First-principles data

Within DFT-r2SCAN, CdNi4Nd (F-43m) is found to have a ΔHf of -0.25 eV per atom. Within DFT-r2SCAN, ZnBeS2 (Pmc2_1) is found to have a ΔHf of -1.09 eV per atom. potassium tribromide (KBr3) (R-3m) was studied in DFT-PBEsol, where its ΔHf equals -1.05 eV per atom. Within r2SCAN+rVV10, Ga8In4Zn2Li6Se12S5 (P-3m1) is found to have a ΔHf of -0.86 eV per atom. Within DFT-PBEsol, Mn5N (P-6m2) is found to have a ΔHf of -0.19 eV per atom. Al3GaAs2Sb2 (P3m1) was studied in DFT-PBEsol, where its ΔHf equals -0.21 eV per atom. Within DFT-r2SCAN, AgPdLa2Ge2 (P-6m2) is found to have a ΔHf of -0.85 eV per atom. In6LaSr (Pmm2) was studied in DFT-r2SCAN, where its ΔHf equals -0.48 eV per atom. Within DFT-r2SCAN, Ba4ZnMo3O12 (Im-3m) is found to have a ΔHf of -2.62 eV per atom. Within DFT-r2SCAN, AlTi2O4 (Fd-3m) is found to have a ΔHf of -3.04 eV per atom. Within DFT-PBEsol, rock-salt AgF (Fm-3m) is found to have a ΔHf of -0.83 eV per atom. As measured, AgF (Fm-3m) has a formation enthalpy of -205 kJ/mol (at 298 K, from a thermochemical table). Within DFT-r2SCAN, Au5As (Amm2) is found to have a ΔHf of 0.13 eV per atom. Zr2TiGa2 (P4/mbm) was studied in DFT-r2SCAN, where its ΔHf equals -0.61 eV per atom. SnTi11La24O60 (Pm) was studied in DFT-r2SCAN, where its ΔHf equals -3.62 eV per atom. Within DFT-r2SCAN, PbPuAs2O8 (C2/m) is found to have a ΔHf of -1.89 eV per atom. MgPSe2S (C2/m) was studied in r2SCAN+rVV10, where its ΔHf equals -0.79 eV per atom. NbB2 (I41/amd) was studied in MACE-MPA-0 (machine-learned potential), where its ΔHf equals -0.72 eV per atom. As measured, NbB2 (P6/mmm) has a formation enthalpy of -59 kcal/mol (298 K). CsCrH3 (P63/mmc) was studied in DFT-r2SCAN, where its ΔHf equals -0.17 eV per atom. Within DFT-r2SCAN, Y2WO6 (P2/c) is found to have a ΔHf of -3.32 eV per atom. Measurements on it find a formation enthalpy of -2929 kJ/mol. Within r2SCAN+U, AlCoZnO4 (P4_122) is found to have a ΔHf of -2.21 eV per atom. V2Y2Si2C (C2/m) was studied in DFT-r2SCAN, where its ΔHf equals -0.70 eV per atom. SnCu4Ni (F-43m) was studied in DFT-r2SCAN, where its ΔHf equals 0.12 eV per atom. Within r2SCAN+rVV10, Ru2W (Cmcm) is found to have a ΔHf of 0.06 eV per atom. Mg4SrK (F-43m) was studied in DFT-PBEsol, where its ΔHf equals 0.03 eV per atom. Within DFT-PBEsol, SnInV4C2 (P-6m2) is found to have a ΔHf of -0.43 eV per atom. Within DFT-r2SCAN, Zn5Ir3 (Cmmm) is found to have a ΔHf of -0.23 eV per atom. NaAg2AsSe4 (I-4) was studied in r2SCAN+D3(BJ), where its ΔHf equals -0.28 eV per atom. Within MACE-MPA-0+D3(BJ) (machine-learned potential), SnHfO4 (Pmmm) is found to have a ΔHf of -2.83 eV per atom. Within MS-PBEl, ReWSe2Te2 (P3m1) (remark: doubtful: it includes the strain energy of another functional's geometry) is found to have a ΔHf of -0.05 eV per atom. Within DFT-r2SCAN, GaNi3Ir4 (I4/mmm) (remark: doubtful: it includes the strain energy of another functional's geometry) is found to have a ΔHf of -0.04 eV per atom. Within DFT-r2SCAN, LaCo2Ge2 (I4/mmm) is found to have a ΔHf of -0.52 eV per atom. Within DFT-r2SCAN, Sc12Ba3CsGe4N9 (P4/nmm) is found to have a ΔHf of -1.55 eV per atom.